Simulation summary

HSE06 run on InTi2I6 (indium titanium iodide) in C2 finished: computed band-gap energy = 0.90 eV
r2SCAN run on SrTa2V2O11 (strontium tantalum vanadium oxide) in Cm finished: spontaneous polarization Ps = 5.4 μC cm⁻², switching energy barrier ΔE (upper limit) = 6.1 meV atom⁻¹, polar double-well depth (upper bound) = 6.1 meV atom⁻¹, upper bound on the ideal switching field = 18.8 MV/cm, energy of the nonpolar reference structure relative to the polar phase = 6.1 meV atom⁻¹
r²SCAN+U run on Mn2Si3O8 in P-4 finished: E_form = -2.74 eV/atom
r2SCAN run on MnNi4Ga3 intermetallic in R-3m finished: lowest Γ-point phonon frequency excluding acoustic modes (imaginary reported as negative) = 81.25 cm^-1
r²SCAN+rVV10 run on Tl2CaO2 (thallium calcium oxide) in R-3m finished: E above hull = 0.0 meV atom⁻¹, cohesive energy (E_coh) = 4.27 eV/atom, volumetric mass density = 8.45 g/cm3, E_form (SOC) = -1.696 eV/atom
HSE06+D3(BJ) run on Ge4As3PSe4 in P1 finished: ΔH_mix relative to GeAsSe (C2/m) and GePSe (C2/m) = 3.285 meV atom⁻¹
r2SCAN run on CaMg5P4 in P-3m1 finished: effective mass of electrons in the (001) plane = 0.33 m_0, me*[001] = 15 m_0
r²SCAN+U run on SrNi2O4 in P21/m finished: second-order elastic constant C44 = 24.5 GPa, second-order elastic constant C55 = 77.2 GPa, second-order elastic constant C66 = 40.6 GPa, second-order elastic constant C15 = 4.2 GPa, second-order elastic constant C25 = -7.3 GPa, second-order elastic constant C35 = -0.7 GPa
r2SCAN run on Sr3ZnTcO6 (strontium zinc technetium oxide) in R-3c finished: shear modulus of elasticity = 54 GPa, Young's modulus (Y) = 140 GPa
r2SCAN run on AlSiCN in P3m1, neutral V_N, nitrogen chemical potential at its upper limit finished: defect formation energy = 6.16 eV
r²SCAN+rVV10 run on GaCrSe3 (gallium chromium selenide) in Cmc2_1, calculated at 300 K finished: frequency at 50% cumulative lattice thermal conductivity for 100 nm grains = 69 cm^-1, frequency at 90% cumulative lattice thermal conductivity for 100 nm grains = 114 cm^-1
r²SCAN with HSE06 band edges run on Mg8B5N10I in Imma, Si_B, Wyckoff position 8h (0, 0.04, 0.65) finished: charge-state transition level (0/+) referenced to the VBM = 2.26 eV, charge-state transition level (0/+) under the CBM = 1.68 eV, charge-state transition level (-/0) referenced to the VBM = 3.14 eV, charge-state transition level (-/0) under the CBM = 0.79 eV
r²SCAN+U run on RbFe(CO3)2 in R-3 finished: Curie-Weiss temperature θCW = -97 K
DD-RSH-CAM run on Sm2Ti2O5S2 in I4/mmm, on the r2SCAN structure (remark: 4f levels left out) finished: computed band-gap energy = 2.70 eV; vs expt.: band gap = 2.0 eV
r2SCAN run on Y2Zn4Ga3Al intermetallic in P-4m2 finished: number of 4d electrons per yttrium atom in filled states = 2.3, normalized first moment of the occupied Y 4d projected density of states about EF = -2.36 eV, number of 3d electrons per zinc atom in filled states = 9.9, normalized first moment of the occupied Zn 3d projected density of states about EF = -7.78 eV, number of 4s electrons per gallium atom in filled states = 1.3, normalized first moment of the occupied Ga 4s projected density of states about EF = -6.98 eV
r2SCAN run on La4Ga2N (lanthanum gallium nitride) in I4/mmm finished: absorption cross section per particle volume (C_abs/V) for a small sphere immersed in water, 400 to 700 nm = 20 μm²/μm³, absorption cross section per particle volume (C_abs/V) for a small sphere immersed in water, 700 to 1350 nm = 5.4 μm²/μm³
PBEsol run on Au2CdGeS3Te in Cm finished: N(E) within ~0.4 eV of EF = 0.105 states/eV per atom, highest Γ-point phonon frequency of the simulation cell = 351.7 cm^-1
optB86b-vdW run on Th7Rh3 intermetallic in P6_3mc finished: length of lattice vector a = 9.968 Å, unit-cell parameter c = 6.244 Å; vs expt.: a = 10.028, c = 6.293 Å (diffraction)
r²SCAN+rVV10 run on AgGaTeSe in Cc finished: second-order elastic constant C46 = -1.2 GPa
r²SCAN+rVV10 run on C16H12Br2N4Zn in P-1 finished: number of 3d electrons per zinc atom in filled states = 10, Zn 3d-band center vs. VBM (occupied states) = -5.25 eV, number of 2p electrons per carbon atom in filled states = 2.8, C 2p-band center vs. VBM (occupied states) = -4.90 eV, number of 2p electrons per nitrogen atom in filled states = 3.6, N 2p-band center vs. VBM (occupied states) = -4.37 eV
HSE06 run on MnAl2(PO4)2(OH)2·8H2O in P-1 finished: computed lowest direct bandgap = 5.32 eV
r²SCAN with HSE06 band edges run on YB3O6 in Ibam, O_i, in the growth regime where the defect forms most readily (remark: further charges may be stable) finished: ΔHf (EF = E_VBM + Eg/2) = -0.15 eV
PBEsol run on BaSrAuAs (barium strontium gold arsenide) in F-43m finished: B0 = 45 GPa
r²SCAN with HSE06 band edges run on SrMg3TiN4 (strontium magnesium titanium nitride) in I4_1/a, Nb_Ti finished: no. of unpaired e⁻ (charge +1) = 0.00, no. of unpaired e⁻ (charge 0) = 1
PBEsol run on Cu3SbS4 in P-43m, As_S, doped with 25% arsenic finished: N(E) within ~0.4 eV of EF = 0.428 states/eV per atom
HSE06 run on GaSb (gallium antimonide), Zn_Ga-Ga_Sb finished: complex binding energy (positive = bound) for Fermi energy at mid-gap = -0.07 eV, complex binding energy (positive = bound) for Fermi energy at the conduction band edge = -0.81 eV
r2SCAN run on SrWN3 in P1 finished: B/G ratio = 1.89, longitudinal sound velocity = 5.18 km/s, sound velocity vT (shear mode) = 2.88 km/s, Debye-averaged speed of sound = 3.21 km/s, T_Debye = 393 K, minimum lattice thermal conductivity κ_min = 1.0 W/m-K
r²SCAN+rVV10 run on AsP3 in Cm, calculated at 300 K finished: cutoff frequency for 50% of the phonon heat transport = 81 cm^-1, cutoff frequency for 90% of the phonon heat transport = 155 cm^-1
HSE06 with spin-orbit coupling run on rock-salt NaF in Fm-3m, r2SCAN-optimized structure finished: computed band-gap energy = 8.61 eV; vs expt.: band gap = 11.5 eV
r2SCAN run on UReB4 (uranium rhenium boride) in Pbam finished: shear modulus of elasticity = 216 GPa, Young's modulus (Y) = 504 GPa, Poisson's coefficient ν = 0.17, volumetric mass density = 12.5 g/cm3, bulk modulus = 252 GPa, universal anisotropy = 0.10
r²SCAN with HSE06 band edges run on ε-Ag2V4O11 in C2/m, Mo_V, Wyckoff position 4i (0.15, 0, 0.15) (remark: further charges may be stable) finished: charge-state transition level (0/+) referenced to the VBM = 1.87 eV, charge-state transition level (0/+) under the CBM = 0.03 eV
r2SCAN run on Lu2ZnO4 (lutetium zinc oxide) in C2/m finished: highest polar LO phonon frequency = 753 cm^-1